pyrite-type ZnSe2, (1 1 0) surface, 6.6-Å-thick slab; PBE0@PBE; calculated minimum direct band gap: 2.410 eV
M'-TaYO4 (space group P2/c, monoclinic); PBEsol; calculated minimum direct band gap: 4.379 eV [experiment: TaYO4 (C2/c): optical gap 5.0 eV (single crystal, absorption edge from Tauc plots of polarized transmittance)]